Calculated properties

compound  symmetry  case  theory  remark  result  experimental value
Li2FeGaTe4  #115  -  r2SCAN+rVV10  -  formation energy -0.50 eV per atom  -
AlSb  -  +5.4% shear, axes [001] and [110]  mBJ  -  electron effective mass 0.20 electron masses  unstrained AlSb (F-43m): electron mass 0.3 m_e (approximate)
SrZn2As2  #164  -  r2SCAN with spin-orbit coupling  -  split-off energy of the valence edge in r2SCAN 0.287 eV; spin splitting at the valence edge in r2SCAN 0.000 meV; Rashba coefficient of the valence edge in r2SCAN 0.00 eV Å; spin splitting at the conduction edge in r2SCAN 0.000 meV; Rashba coefficient of the conduction edge in r2SCAN 0.00 eV Å  -
PdTl  P6/mmm  -  r2SCAN  -  phonon-limited resistivity at 300 K along the best direction 8.24 μΩ cm; ratio of the highest to the lowest resistivity by direction 5.52; phonon-limited resistivity at 77 K by Ziman's formula in r2SCAN 3.98 μΩ cm; rise of the phonon-limited resistivity with temperature at 300 K in r2SCAN 0.34 % per K; Drude lifetime of the electrons at 300 K in r2SCAN 9.7 fs; plasma energy in r2SCAN 5.27 eV  -
Ca3Au3SnP2  P-62m  -  r2SCAN  -  volume 21.0 Å³ per atom  -
FeB-type MnB  Pnma  -  r2SCAN  -  density 6.56 g/cm³; energy above competing phases -81 meV/atom; cohesive energy 5.18 eV/atom; states at Fermi level 0.19 per eV per atom  density 6.2 g/cm³ (288 K)
WSi  Pm-3m  -  MS2  -  density of states within about 0.2 eV of the Fermi level 1.082 states/eV per atom; mean Fermi velocity 4.696 10⁵ m/s  -
ordered YSe0.75S0.25  #221  -  LDA  -  formation energy -1.99 eV per atom  -
NaLi2FeAs2  I-42d  -  a study of an altermagnet's splitting in HSE06 (with r2SCAN's k-mesh correction)  from a coarse k-mesh  mean altermagnetic splitting in HSE06 0.036 eV  -
ordered Ga0.75Al0.25N  #121  -  PBEsol  -  hole mass (harmonic mean over directions) 0.454 m_e  -
rutile MgF2  #136  -  r2SCAN  -  electronic permittivity 1.95  electronic permittivity 1.9 (rutile)
AcAlSiH  #156  -  r2SCAN  -  magnetic moment 0.00 μB per atom  -
Ba5Sb3  #140  -  r2SCAN  -  density 5.25 g/cm³; energy above competing phases 92 meV/atom; cohesive energy 3.38 eV/atom; states at Fermi level 0.35 per eV per atom  Ba5Sb3 (Mn5Si3 type, P63/mcm): density 5.25 g/cm³ (X-ray diffraction)
NaH2S(SeH)  #26  -  DD-RSH-CAM with spin-orbit coupling  -  computed excess of the least direct gap over the band gap by DD-RSH-CAM 0.00 eV  -
Na4SiSe4  P-421c  -  HSE06  -  computed band gap 3.04 eV  -
CuPt-type In0.5Ga0.5P (11-20)  -  8.1 Å thick film  LDA  -  surface ionization energy 5.51 eV  -
RbSbP2S6  P21  -  r2SCAN+rVV10  without LO-TO splitting  highest zone-center phonon 667 cm⁻¹  -
ordered PtSe0.25S1.75  #156  two-dimensional crystal, 2 monolayers  r2SCAN+D3(BJ)  -  cleavage energy 0.45 J/m²  -
SrAg5  P6/mmm  -  PBEsol  -  phonon-limited resistivity at 300 K 7.2 μΩ cm  -
CsHgScSe3  #63  -  r2SCAN+rVV10  -  density 5.86 g/cm³; energy above competing phases 33 meV/atom; cohesive energy 3.63 eV/atom  -
Ag2SiSe3  #9  -  HSEsol  -  magnetic moment 0.00 μB per atom  -
Hf6RuAl2  #189  -  PET-MAD  -  rise of pressure for each kelvin at fixed volume and 300 K by a learned potential 2.23 MPa/K  -
SbPo  Fm-3m  -  anisotropic Eliashberg theory in PBEsol  -  superconducting temperature by anisotropic Eliashberg theory 3.1 K  -
SrCa3Zn2N4  #38  -  LDA  -  electron effective mass 1.27 electron masses  -
SnZrSe4  #82  -  LDA  -  bulk modulus 21 GPa  -
Ta6BSi2  #189  -  PBEsol  doubtful: it includes the strain energy of another functional's geometry  formation energy -0.48 eV per atom  -
ZnMo6S8 (1 0 0)  #1  -  RPBE  -  adsorption energy of H by RPBE 0.14 eV  -
Ca2As  #139  -  r2SCAN+rVV10  only rough, in a semimetal  ratio of the second-greatest to the greatest of the three principal plasma energies 1  -
GaAl2B2As5  #44  -2% [100] uniaxial strain  MACE-MPA-0+D3(BJ) (machine-learned potential)  -  volume 18.5 Å³ per atom  -
AgAl  #164  -  PBEsol  without LO-TO splitting  highest zone-center phonon 318 cm⁻¹  -
SrLaCd2Ge2  P-3m1  -  r2SCAN  -  spin polarisation of the current, negative for the minority spin 0.0 %  -
parascandolaite (KMgF3)  -  -  PBEsol  -  lowest optical phonon at the zone centre (negative if imaginary) 143.2 cm⁻¹; mean lattice thermal conductivity at 300 K 6.012 W/(m K); mean lattice thermal conductivity at 300 K with a single isotope of each element 6.061 W/(m K)  thermal conductivity 10 W/(m K) (295 K)